Calculated properties

| crystal | symmetry | functional | remark | result | experiment |
|---|---|---|---|---|---|
| amorphous Al0.6Si0.32B0.08O0.664N0.664 | - | r²SCAN+rVV10 | a learned potential made the glass | longitudinal speed of sound 8.73 km/s; transverse speed of sound 4.95 km/s | - |
| amorphous B0.53Mg0.47O0.784N0.32 | - | r²SCAN+rVV10 | a learned potential made the glass | longitudinal speed of sound 7.18 km/s; transverse speed of sound 3.73 km/s | - |
| YTe3 | Cmcm | PBE | - | longitudinal speed of sound 2.43 km/s; transverse speed of sound 1.37 km/s; Debye temperature 98.1 K | Debye temperature = 183.8 K (single crystal, calorimetric, relaxation calorimetry) |
| CaWO4 | I4_1/a | revPBE+D3 | - | longitudinal speed of sound 4.50 km/s; transverse speed of sound 2.42 km/s; Debye temperature 338 K | longitudinal speed of sound = 4.553 km/s (tetragonal, 295 K, Hill average of single-crystal elastic constants), transverse speed of sound = 2.472 km/s (tetragonal, 293 K, Hill average of single-crystal elastic constants), Debye temperature = 349.1 K (tetragonal, 293 K, from elastic constants, Hill average of single-crystal elastic constants) |